L-Mg2NF, temperature: 300 K
functional: r2SCAN
lattice thermal conductivity: 15 W/mK
lattice contribution to thermal conductivity in the isotopically pure limit: 15 W/mK
phonon thermal conductivity κ_ph in grains of size 100 nm: 8.2 W/mK
phononic thermal diffusivity: 5.0 mm²/s
C_V: 2.94 MJ/(m³ K)
heat-capacity-weighted anharmonic linewidth (% of frequency): 2.0

Cu2SiSe2S [Cmc2_1], temperature: 300 K
functional: r2SCAN
lattice contribution to the thermal conductivity parallel to a: 4.0 W/mK
b-direction phonon thermal conductivity k_ph: 4.0 W/mK
κ_lat (c axis): 4.7 W/mK

LaCoIrO6 (lanthanum cobalt iridium oxide) [P312], temperature: 600 K
functional: r²SCAN+U
lattice contribution to the thermal conductivity parallel to a: 2.9 W/mK
b-direction phonon thermal conductivity k_ph: 2.9 W/mK
κ_lat (c axis): 2.5 W/mK

Ca3SnTe4 [P4/mmm], at 300 K
functional: r²SCAN+rVV10
lattice thermal conductivity: 3.7 W/mK
lattice contribution to thermal conductivity in the isotopically pure limit: 3.8 W/mK
phonon thermal conductivity κ_ph in grains of size 100 nm: 2.9 W/mK
phononic thermal diffusivity: 3.0 mm²/s
C_V: 1.26 MJ/(m³ K)
heat-capacity-weighted anharmonic linewidth (% of frequency): 2.2

lutetium disilicate (Lu2Si2O7) [P2_1/c], temperature: 300 K
functional: r2SCAN
lattice thermal conductivity: 6.8 W/mK
lattice contribution to thermal conductivity in the isotopically pure limit: 6.8 W/mK
phonon thermal conductivity κ_ph in grains of size 100 nm: 4.0 W/mK
phononic thermal diffusivity: 3.0 mm²/s
C_V: 2.29 MJ/(m³ K)
heat-capacity-weighted anharmonic linewidth (% of frequency): 1.6
experiment: Lu2Si2O7 (C2/m): thermal conductivity 4.4 W/(m K) (295 K)

Cs2RbV3F12 (cesium rubidium vanadium fluoride) [P-1], temperature: 300 K
functional: r²SCAN+U
lattice thermal conductivity: 0.83 W/mK
lattice contribution to thermal conductivity in the isotopically pure limit: 0.83 W/mK
phonon thermal conductivity κ_ph in grains of size 100 nm: 0.80 W/mK
phononic thermal diffusivity: 0.40 mm²/s
C_V: 2.07 MJ/(m³ K)
heat-capacity-weighted anharmonic linewidth (% of frequency): 6.7

Li8SiO6 [P63cm], at 600 K
functional: r2SCAN
lattice thermal conductivity: 4.4 W/mK
lattice contribution to thermal conductivity in the isotopically pure limit: 4.4 W/mK
phonon thermal conductivity κ_ph in grains of size 100 nm: 3.8 W/mK
phononic thermal diffusivity: 1.1 mm²/s
C_V: 4.17 MJ/(m³ K)
heat-capacity-weighted anharmonic linewidth (% of frequency): 5.2

NiFeTa4O12 (nickel iron tantalum oxide) [Cmmm], temperature: 600 K
functional: r²SCAN+U
lattice contribution to the thermal conductivity parallel to a: 3.3 W/mK
b-direction phonon thermal conductivity k_ph: 3.3 W/mK
κ_lat (c axis): 3.0 W/mK

NiB [Cmcm], at 600 K
functional: r2SCAN
remark: metallic, and in good metals electrons carry most of the heat; by r2SCAN, their part is 75 W/(m K) at 300 K; the lattice part leaves out scattering by electrons, so may be too high
lattice contribution to the thermal conductivity parallel to a: 8.9 W/mK
b-direction phonon thermal conductivity k_ph: 9.4 W/mK
κ_lat (c axis): 12 W/mK

nickel(II) molybdate (NiMoO4) [Cmcm], temperature: 600 K
functional: r²SCAN+U
lattice thermal conductivity: 4.7 W/mK
lattice contribution to thermal conductivity in the isotopically pure limit: 4.7 W/mK
phonon thermal conductivity κ_ph in grains of size 100 nm: 3.6 W/mK
phononic thermal diffusivity: 1.6 mm²/s
C_V: 2.97 MJ/(m³ K)
heat-capacity-weighted anharmonic linewidth (% of frequency): 3.6

Cu2HgSnTe2S2 [Fmm2], temperature: 300 K
functional: r²SCAN+rVV10
lattice contribution to the thermal conductivity parallel to a: 1.2 W/mK
b-direction phonon thermal conductivity k_ph: 1.1 W/mK
κ_lat (c axis): 0.76 W/mK

Ba3FeSbO7 [I4mm], at 600 K
functional: r²SCAN+U
lattice thermal conductivity: 2.7 W/mK
lattice contribution to thermal conductivity in the isotopically pure limit: 2.7 W/mK
phonon thermal conductivity κ_ph in grains of size 100 nm: 2.2 W/mK
phononic thermal diffusivity: 1.0 mm²/s
C_V: 2.61 MJ/(m³ K)
heat-capacity-weighted anharmonic linewidth (% of frequency): 5.8